Calculations on Pb₂FeTaO₆ (space group #38) with r²SCAN+U yield a formation energy of -2.11 eV per atom.

Calculations on zinc-blende ZnS (space group F-43m) with PBEsol yield a shear modulus (VRH average) of 34.54 GPa, an E_Hill of 90.70 GPa, an elastic modulus C11 of 108.6 GPa, an elastic modulus C12 of 66.88 GPa and an elastic modulus C44 of 48.41 GPa. When it is measured, the shear modulus is 31.5 GPa (sphalerite, 298 K, isotropic average), the Young's modulus is 73.8 GPa (multispectral grade, hot isostatically pressed), the C11 is 104.62 GPa (β, single crystal), the C12 is 65.3 GPa (zincblende, 300 K) and the C44 is 44.3 GPa (zincblende, single crystal, 298 K).

With PBEsol, we obtain for Ti (space group #191) (at 12 GPa) an average volume per atom of 15.1 Å^3/atom. In the lab, Ti (P63/mmc) at ambient pressure shows a volume of 17.64 Å³/atom (diffraction).

With GW (G0W0 from PBE), we obtain for B2AlN3 (space group I-4m2) a calculated minimum direct energy gap of 5.109 eV.

With PBEsol, we obtain for Ti₂CGe MAX phase (+3% biaxial strain in the (0001) plane) a density of electronic states g(E) within roughly 0.2 eV on either side of the Fermi level of 0.418 states/eV per atom, a ΔE vs. the undeformed cell of 22.93 meV per atom and an avg. in-plane stress (+ = tension) of 9.135 GPa.

With RPBE+D3(BJ), we obtain for wurtzite AlN (-1% biaxial strain in the (0001) plane) a directionally averaged hole effective mass (harmonic mean) of 0.685 m_0.

With PBE, we obtain for TaV₂CN₂ (space group #156) (remark: doubtful: it includes the strain energy of another functional's geometry) a formation energy of -0.75 eV per atom.

Calculations on LiBiF4 (space group I41/a) (gap: HSE06, wavelength: 589, thickness: 500) with r²SCAN with independent particles and HSE06's gap, at 589 nm yield a refractive index n at 589 nm (below the direct band gap) of 1.71 and a Δn at 589 nm (for hν < direct Eg) of 0.021.